{"formula": "Ga8Ag3Ca3", "sg": "Immm, No. 71", "xc": "r2SCAN meta-GGA", "CIELAB lightness L*": 82, "CIELAB a*": 0.00, "CIE b*": 0.00, "chroma C*": 1}
{"formula": "w-aluminum nitride", "case": "As_{N} defect", "xc": "DD-RSH-CAM", "remark": "further charges may be stable", "zero-phonon line for electron capture in charge state +1 [eV]": 4.70, "lattice reorganization energy λ (e⁻ capture, initial q = +1) [eV]": 0.72, "⟨ħω⟩ (e⁻ capture, initial q = +1) [meV]": 78, "Huang–Rhys factor (lower bound) for electron capture in the +1 charge state": 9.3, "classical barrier for nonradiative electron capture in the +1 charge state [eV]": 5.47, "PL band maximum ħω_max for radiative capture of a CBM electron in charge state +1 [eV]": 3.98}
{"formula": "CuCa3Sr", "sg": "P21/m, No. 11", "xc": "r2SCAN meta-GGA", "second-order elastic constant C11 [GPa]": 23.9, "second-order elastic constant C12 [GPa]": 11.9, "second-order elastic constant C13 [GPa]": 15.3, "second-order elastic constant C22 [GPa]": 27.2, "second-order elastic constant C23 [GPa]": 11.7, "second-order elastic constant C33 [GPa]": 18.7}
{"formula": "Bi2Sb3", "sg": "Cm, No. 8", "xc": "HSE06 hybrid DFT", "calculated energy gap including spin-orbit interaction [eV]": 0.00}
{"formula": "(210) CdMg3S4 surface", "sg": "P-43m, No. 215", "case": "outermost layer half a plane of Mg, subsurface 2 S, from the bulk band edges", "xc": "HSE06 hybrid DFT", "surface ionization potential [eV]": 6.97}
{"formula": "AlCu2Sc", "sg": "Fm-3m, No. 225", "xc": "r2SCAN meta-GGA", "bulk modulus K [GPa]": 119}
{"formula": "rhombohedral lithium tantalate", "case": "Pt_{i} diffusion, neutral", "xc": "HSE06 hybrid DFT", "ΔE_m ([2 1 1] direction) [eV]": 0.75}
{"formula": "Ni3Pt2CoFe2", "sg": "Pmmm, No. 47", "case": "at 8 GPa", "xc": "r2SCAN meta-GGA", "largest Co–ligand distance in the first coordination shell [angstrom]": 2.575, "volumetric strain [%]": -3.347}
{"formula": "(010) CuBaTe2O7 surface", "sg": "Ama2, No. 40", "case": "outermost layer half a plane of O, subsurface O, from the bulk band edges", "xc": "r2SCAN meta-GGA", "surface ionization potential [eV]": 7.58}
{"formula": "KZrF5", "sg": "Immm", "xc": "SG4", "lowest optical phonon frequency at Γ (imaginary shown as negative) [cm^-1]": 36.73, "mean electronic dielectric constant ε_∞": 1.898, "isotropically averaged refractive index n(λ → ∞)": 1.378}
{"formula": "(110) GaTi2Ge3 surface", "sg": "Amm2, No. 38", "case": "7.7 Å slab", "xc": "DFT-LDA", "work function φ [eV]": 4.52}
{"formula": "Cu2MnGeS4", "sg": "I-42m", "case": "+2% biaxial strain in the (001) plane, other dimensions held", "xc": "PBEsol+DMFT", "long-time d-shell moment in the paramagnet (maximum over sites) [μB]": 4.787, "maximum equal-time d-shell moment [μB]": 4.810}
{"formula": "strontium nitrate (Sr(NO3)2)", "sg": "Pa-3, No. 205", "case": "La_{Sr} defect, chemical potential limit: equilibrium with host decomposition phases", "xc": "r²SCAN with HSE06 band edges", "remark": "further charges may be stable", "defect formation energy at the valence band maximum (q = +1) [eV]": -1.48, "defect formation energy at the valence band maximum (q = 0) [eV]": 3.05, "defect formation energy at the valence band maximum (q = -1) [eV]": 7.48}
{"formula": "InAu3Sr2Ge4", "sg": "P-4m2, No. 115", "xc": "r2SCAN meta-GGA", "principal component of the electric field gradient at the strontium site [×10²¹ V/m²]": 3.06, "Sr-site field-gradient asymmetry parameter": 0.26, "unsigned quadrupole coupling constant (QCC) of Sr [MHz]": 22.6, "highest-frequency Sr NQR line [MHz]": 3.74, "principal component of the electric field gradient at the indium site [×10²¹ V/m²]": -8.47, "In-site field-gradient asymmetry parameter": 0.00}
{"formula": "Ti5SiSb2", "sg": "Pnma", "xc": "r2SCAN meta-GGA", "shear modulus [GPa]": 68, "tensile modulus [GPa]": 173}
{"formula": "CuYS2", "sg": "P2/m, No. 10", "xc": "DFT (PBEsol)", "lowest optical phonon frequency at Γ (imaginary shown as negative) [cm^-1]": 91.61}
{"formula": "AuScO2", "sg": "R-3m", "xc": "r2SCAN meta-GGA", "maximum polar LO phonon wavenumber [cm^-1]": 696}
{"formula": "Sr2BN2Cl", "sg": "Pnma, No. 62", "case": "p-type carriers", "xc": "r²SCAN with spin–orbit coupling", "absolute Seebeck coefficient S(T = 600 K) at doping level N = 1e+18 cm⁻³ [uV/K]": 767, "absolute Seebeck coefficient S(T = 600 K) at doping level N = 1e+19 cm⁻³ [uV/K]": 569, "absolute Seebeck coefficient S(T = 600 K) at doping level N = 1e+20 cm⁻³ [uV/K]": 371, "absolute Seebeck coefficient S(T = 600 K) at doping level N = 1e+21 cm⁻³ [uV/K]": 177}
{"formula": "KRbSb2S4", "sg": "C2, No. 5", "xc": "r²SCAN+rVV10", "average electron effective mass [m₀]": 0.66}
{"formula": "Sc3As2S", "sg": "P-3m1, No. 164", "xc": "r2SCAN meta-GGA", "λ": 0.25, "Σλ_ν/λ for the three lowest phonon branches (ν = 1–3) [%]": 11, "T_c [K]": 0.00, "superconducting Tc from anisotropic theory [K]": 0.00, "electronic specific heat coefficient γ including electron-phonon enhancement [mJ/(K² mol of formula units)]": 5.1, "spin-summed density of states at the Fermi energy [per eV per atom]": 0.29}
{"formula": "PbTlIBr2", "sg": "Cmc21, No. 36", "xc": "PET-OMat-S (machine-learned potential)", "bulk modulus K [GPa]": 15}
{"formula": "ScZrAl2", "sg": "P4/mmm", "case": "(100) surface, ending in 2 Al over ScZr", "xc": "r2SCAN meta-GGA", "work function φ [eV]": 4.25}
{"formula": "Pd2Si", "sg": "P-62m", "xc": "r2SCAN meta-GGA", "shear modulus [GPa]": 54, "tensile modulus [GPa]": 147}
{"formula": "Cu2Ir2SO5", "sg": "Cm, No. 8", "xc": "DFT-LDA", "calculated bandgap energy [eV]": 0.00}
{"formula": "Sn3CuSr", "sg": "Cmcm, No. 63", "xc": "r2SCAN meta-GGA", "volume-normalised absorption cross-section of a small spherical particle in water over 400–700 nm [μm²/μm³]": 19, "volume-normalised absorption cross-section of a small spherical particle in water over 700–1350 nm [μm²/μm³]": 4.2}
{"formula": "β′-molybdenum trioxide", "xc": "r2SCAN meta-GGA", "mean atomic volume [Å^3/atom]": 13.4, "lab value": "volume 13.18 Å³/atom (diffraction)"}
{"formula": "ScSbS3", "sg": "P21/m", "xc": "r²SCAN+rVV10", "ρ_calc [g/cm³]": 3.76, "energy relative to competing phases [meV atom⁻¹]": 48, "E_coh [eV atom⁻¹]": 4.47}
{"formula": "RbH2PO3", "sg": "P21/c", "case": "(011) surface, ending in H over H2O4, from the bulk band edges", "xc": "r2SCAN meta-GGA", "surface ionization potential [eV]": 6.86}
{"formula": "Au6LaCa5", "sg": "Cmmm, No. 65", "xc": "r2SCAN meta-GGA", "principal component of the electric field gradient at the lanthanum site [×10²¹ V/m²]": 1.18, "La-site field-gradient asymmetry parameter": 0.93, "unsigned quadrupole coupling constant (QCC) of La [MHz]": 5.87, "highest-frequency La NQR line [MHz]": 1.14}
{"formula": "CaV2O6", "sg": "C2/m", "case": "(20-1) surface, ending in O over V", "xc": "r2SCAN meta-GGA", "surface energy [J/m^2]": 0.44}
{"formula": "CuAlCr4Te8", "sg": "F-43m", "xc": "r²SCAN+rVV10", "principal component of the electric field gradient at the copper site [×10²¹ V/m²]": 0.062, "Cu-site field-gradient asymmetry parameter": 0.00, "unsigned quadrupole coupling constant (QCC) of Cu [MHz]": 0.329, "highest-frequency Cu NQR line [MHz]": 0.164, "principal component of the electric field gradient at the aluminum site [×10²¹ V/m²]": 0.006, "Al-site field-gradient asymmetry parameter": 0.00}
{"formula": "NpPa2O6", "sg": "P-3m1, No. 164", "xc": "r²SCAN+U", "spectral position of the reflectivity minimum [nm]": 520, "minimum reflectance of the dip [%]": 11}